First-principles data

PBEsol gives tetragonal CuZn2Al intermetallic (space group P4mm, No. 99) a magnetic moment of 0.0 μB/atom.
r2SCAN gives trigonal Cr6CN2 (space group P-31m, No. 162) (remark: metallic, and in good metals electrons carry most of the heat) a ratio of bulk modulus to shear modulus of 1.31, a longitudinal sound velocity of 7.42 km s⁻¹, a vt of 4.56 km s⁻¹, an average acoustic velocity of 5.04 km s⁻¹, a T_Debye of 688 K and a κL,min of 1.9 W m-1 K-1.
r2SCAN predicts that monoclinic strontium aluminum iridium oxide Sr6AlIr2O12 (space group C2/m, No. 12) (at 600 K) has a phonon frequency below which 50% of the heat is carried of 60 cm^-1 and a phonon frequency below which 90% of the heat is carried of 186 cm^-1.
r2SCAN with HSE06 band edges predicts that a germanium-on-titanium antisite defect in monoclinic TiGeO4 (space group P21/c, No. 14) (remark: Its formation energy is below zero at every Fermi level, so either the crystal takes up this defect in bulk, or a competing phase that would limit it isn't listed) has a (1+/0) CTL above the VBM of 0.12 eV and a (1+/0) CTL below the CBM of 3.11 eV.
r2SCAN gives Y3Ni2In3 (space group P-62m) a shear elastic modulus of 32.9 GPa, an elastic modulus (E) of 86.5 GPa, a Poisson ratio of 0.32, a density ρ of 6.87 g/cm3, a modulus of hydrostatic compression of 77.4 GPa and an AU of 0.68.
PBEsol gives orthorhombic ordered Ba0.25Sr0.5Ca0.25O (space group Cmmm, No. 65) (-2.4% biaxial strain in the (001) plane, other dimensions held) a computed direct gap Eg,dir of 2.669 eV.
r2SCAN+U shifted to the HSE06 gap predicts that monoclinic lithium titanium vanadium oxide Li3TiV4O8 (space group C2/m, No. 12) has a computed E_onset − Eg of 0.03 eV, a direct contribution to the absorption coefficient at 589 nm of 34 per μm and a limiting efficiency of a 0.5-micrometre-thick solar cell based on the direct absorption spectrum of 32.2 %.
r2SCAN+U+rVV10 predicts that triclinic C2H10F4MoN2O2 (space group P-1, No. 2) has an average volume per atom of 9 Å³ per atom. Experimentally, C2H10F4MoN2O2 (P-1) has a volume of 9.15 Å³/atom (100 K, diffraction).
r2SCAN predicts that monoclinic Pd6Ba2GeTe (space group C2/m, No. 12) has a Fermi-level DOS including spin-orbit effects of 0.33 per eV per atom.
r2SCAN + SOC predicts that tetragonal Co3RuIr4 intermetallic (space group P4/mmm, No. 123) has a magnetocrystalline anisotropy K of 6.36 MJ/m³, a magnetocrystalline anisotropy (MCA) of 1.4 meV per magnetic atom, a magnetocrystalline anisotropy field μ₀H_A of 64 T, a dimensionless magnetic hardness (κ) of 11.30, an upper bound on (BH)_max of 12 kJ/m³ and a spin contribution to the magnetization of 0.25 T.
r2SCAN gives tetragonal tantalum germanide Ta5Ge3 (space group I4/mcm, No. 140) (at 600 K) a median heat-carrier MFP of 32 nm, a median vg of heat-carrying phonons of 2.7 km s⁻¹ and a median lifetime of heat-carrying phonons of 12 ps.
r2SCAN+rVV10 predicts that Fm-3m Ir(100)/Amm2 KNbO3(010) has a minimum atom–atom distance between film and substrate of 2.08 Å and an interfacial dipole energy of 1.45 eV.
LDA (VWN) gives cubic Te (space group Pm-3m, No. 221) (at 4.5 GPa) a mean density of states in a window of roughly ±0.2 eV centred on EF of 0.518 states/eV per atom, a mean magnitude of the group velocity on the Fermi surface of 16.59 10⁵ m/s, an orientationally averaged unscreened plasma frequency of 11.40 eV and an orientationally averaged ρλ figure of merit of 6.301 10⁻¹⁶ Ω m².
r2SCAN predicts that monoclinic copper tin sulfide Cu2SnS2 (space group Pm, No. 6) has an average QTAIM atomic volume of Cu of 13.9 Å^3, an average QTAIM atomic volume of Sn of 25.0 Å^3 and an average QTAIM atomic volume of S of 23.3 Å^3.
HSE06+D3 predicts that monoclinic ordered Mg0.8Cd0.2Te (space group Cm, No. 8) has a magnetic moment of 0.0 μB/atom.
r2SCAN+rVV10 with HSE06 band edges predicts that P42/nmc HfO2(101) on P-3m1 Ge2As2Te5(0001) has a valence band offset ΔEv (positive if lower in Ge2As2Te5) of -2.94 eV and a conduction band offset ΔEc (positive if lower in Ge2As2Te5) of 2.91 eV.
r2SCAN predicts that Nb2CTeS (space group P3m1) has an Eliashberg coupling constant λ of 0.47, a percentage of the electron-phonon coupling constant λ from the three lowest branches of 23 %, a critical temperature for superconductivity of 1.2 K, an anisotropic superconducting transition temperature of 1.3 K, a Tc^McMillan of 1.3 K and a superconducting transition temperature from the Allen–Dynes formula of 1.3 K.
r2SCAN+rVV10 shifted to the HSE06 gap predicts that K4OI2 (space group I4/mmm) has an ordinary refractive index at 589 nm of 1.74 and a refractive index nc at 589 nm of 1.76.
PBEsol gives hexagonal magnesium copper phosphide MgCuP (space group P63mc, No. 186) an electron band mass of 0.34 m0.
PET-OMAD-S (machine-learned potential) gives tetragonal Li2GeMoN4 (space group I-4, No. 82) (+1% biaxial strain in the (001) plane) a min. optical phonon freq. at Γ (imag. as negative) of 241.0 cm^-1.
PBEsol predicts that trigonal tungsten cobalt platinum silicide W2CoPt2Si4 (space group P3m1, No. 156) has a computed bandgap of 0.0 eV.
r2SCAN gives orthorhombic MgAu2In2 intermetallic (space group Pmmn, No. 59) a principal EFG component Vzz at the Mg site of -0.63 ×10²¹ V/m², a Mg quadrupolar asymmetry parameter ηQ of 0.87, a magnitude of the Mg quadrupole coupling constant of 3.04 MHz and a maximum magnesium nuclear quadrupole resonance (NQR) frequency of 0.822 MHz.
r2SCAN predicts that tetragonal Y4AgIn3 intermetallic (space group P4/mmm, No. 123) has an interband ε2 at 0.5 eV of 32, an interband ε2 at 0.75 eV of 29, an interband ε2 at 1 eV of 35, an interband ε2 at 1.25 eV of 31, an interband ε2 at 1.5 eV of 26 and an interband ε2 at 2 eV of 21.
r2SCAN+rVV10 predicts that trigonal Ge4SbTe4 (space group P3m1, No. 156) has a computed bandgap of 0.3 eV.
r2SCAN gives CaPtN (space group P42/mmc) a ħω_p of 4.96 eV, a Fermi velocity vF (rms) of 7.35 ×10⁵ m/s, an interconnect figure of merit ρλ of 14.9 ×10⁻¹⁶ Ω m², a ħω_p,min of 0.95 eV, a maximum Drude plasma frequency of 6.04 eV and a resistivity–mean free path product along the best axis of 10.1 ×10⁻¹⁶ Ω m².
r2SCAN+rVV10 with HSE06 band edges gives hydrogen at an interstitial site in cubic ordered In0.875Al0.125As (space group F-43m, No. 216) (in the growth that favours it most) (remark: further charges may be stable) a formation energy (charge +1, Fermi level at VBM) of 1.24 eV and a formation energy (charge -1, Fermi level at VBM) of 2.62 eV.
r2SCAN predicts that hexagonal Ce3PdPt2Sn3 intermetallic (space group P-62m, No. 189) has an average volume per atom of 23 Å³ per atom.
r2SCAN+rVV10 gives rhombohedral C8H24As6BiN2RbS12 (space group R-3, No. 148) a C15 of -0.4 GPa.
r2SCAN predicts that tetragonal TiV3Fe4 intermetallic (space group P4/mmm, No. 123) has a spectral position of the reflectivity minimum of 550 nm and a dip reflectance of 46 %.
EAM (force field) gives tetragonal Mo2Ag2CoAl3 intermetallic (space group P4mm, No. 99) an average volume per atom of 16 Å³ per atom.
HSE06 predicts that monoclinic barium thallium indium arsenide Ba4Tl3InAs4 (space group Cm, No. 8) has a computed bandgap of 1.2 eV.
HSE06 predicts that the (11-20) surface plane of trigonal FeCoNi2 intermetallic (space group P-3m1, No. 164) (3.7 Å film) (remark: doubtful: the run may have ended in a false, metastable or unconverged electronic or spin state) has a mean density of states in a window of roughly ±0.2 eV centred on EF of 0.267 states/eV per atom and a spin polarization P close to the Fermi level of -9.53 %.